compound & space group & measured & functional & volume [Å³/atom] \\
\hline
SbO2 & Pna21 & volume 12.90 Å³/atom (diffraction) & PBEsol & 13 \\
B2S3 & P21/c & volume 20.04 Å³/atom (diffraction) & r2SCAN+rVV10 & 20 \\
triclinic Ti$_2$S$_3$O$_{12}$ & P$\bar{1}$, no. 2 & - & r2SCAN+U & 14 \\
cubic CdNi$_4$Li & F$\bar{4}$3m, no. 216 & - & r2SCAN & 13 \\